According to r2SCAN meta-GGA, Ti4WC5 [R-3m, no. 166] has a titanium 3d occupation number per atom of 2.7, a Ti 3d-band center vs. E_F (occupied states) of -3.60 eV, a tungsten 5d occupation number per atom of 4.6, a carbon 2p occupation number per atom of 3.4 and a C 2p-band center vs. E_F (occupied states) of -3.83 eV.
According to evGW0, Zn2TeO5 [C2/c, no. 15] has a calculated bandgap of 3.91 eV.
According to AM05, Cr2SiO4 [Fddd] (remark: it relaxed far from the starting structure) has a volume of 10.7 Å3/atom. In the lab, it shows a volume of 10.89 Å³/atom (diffraction).
At the DFT-LDA level, MoNi7 [P-6m2] (-1% biaxial strain in the (0001) plane) shows a near-Fermi-level density of states (DOS, window half-width ≈ 0.2 eV) of 1.080 states/eV per atom, a strain energy per atom of 3.472 meV per atom and an average in-plane stress (σ_xx + σ_yy)/2 (tensile > 0) of -5.310 GPa.